β-SrUO4: theory against experiment

### Formation energy
| source | value | notes |
|---|---|---|
| DFT (r2SCAN) | -3.432 eV/atom | calculated |
| r²SCAN+rVV10 | -3.464 eV/atom | calculated |
| DFT (PBEsol) | -3.211 eV/atom | calculated |
| experiment | -1985 kJ/mol, or -3.429 eV/atom | formation enthalpy, calorimetry |
| experiment | -1990.8 kJ/mol, or -3.4389 eV/atom | formation enthalpy, β, 298 K |
| experiment | -1988.4 kJ/mol, or -3.4347 eV/atom | formation enthalpy, β, 298 K, solution calorimetry |
| experiment | -469.9 kcal/mol, or -3.396 eV/atom | formation enthalpy, β, 298 K, solution calorimetry |